First-principles data

We ran r²SCAN+rVV10 on Eu2VO4 (space group I4/mmm) and found that its magnetic moment is 2.1 μB per atom.

We ran r²SCAN+rVV10, averaged at 300 K on AgSH (space group R3m) and found that its mean hole mass is 0.64 mₑ.

When Ag2AlBS4 (space group I-4) is calculated with DFT-PBEsol, the computed band gap is 2.0 eV.

When Cu3NbS4 (P-43m) is measured, the volume is 20.80 Å³/atom (294 K, diffraction). When Cu3NbS4 (space group I-42m) is calculated with PET-MAD-S 1.6 (machine-learned potential), the volume is 19 Å³ per atom.

When MgMoB4 (space group P6/mmm) is calculated with DFT (r2SCAN), the bulk modulus is 214 GPa.

When ScTaO4 (space group I-4m2) is calculated with DFT-PBEsol, the density is 6.117 g/cm³, the mean distance to the nearest neighbour is 1.991 Å, the lattice constant a is 3.925 Å, the lattice constant c is 10.22 Å and the mean distance from the Sc site to its 4 nearest neighbours is 2.047 Å.

When CsCl-type SrCd is calculated with MACE-MPA-0 (machine-learned potential), the longitudinal speed of sound in a polycrystal is 3.037 km/s, the transverse speed of sound in a polycrystal is 1.812 km/s and the elastic Debye temperature is 184.4 K.

When a Se atom occupying a Cl lattice site in LiInAsCl (space group R3m) (substituted fraction x = 1/7) is calculated with DFT-PBEsol, the substitution energy is 1.7 eV.